{"formula": "FMn5O9", "sg": "P1", "xc": "r2SCAN+U+rVV10", "volume per atom [A^3/atom]": 10.7}
{"formula": "ClZr", "sg": "R-3m", "xc": "r2SCAN+rVV10", "volume per atom [A^3/atom]": 22.6, "experiment": "volume 22.37 Å³/atom (diffraction)"}
{"formula": "paramelaconite (Cu4O3)", "xc": "r2SCAN+U", "mass per unit volume [g cm⁻³]": 6.02, "ΔE vs. competing phases [meV atom⁻¹]": 4, "experiment": "density 6.04 g/cm³ (paramelaconite, tetragonal)"}
{"formula": "Nb0.8Si0.2O2.06N0.23/GaN interface", "xc": "r2SCAN with hybrid band edges", "remark": "a learned potential made the glass; this method failed a lab check: barrier for electrons", "electron barrier height [eV]": 0.66}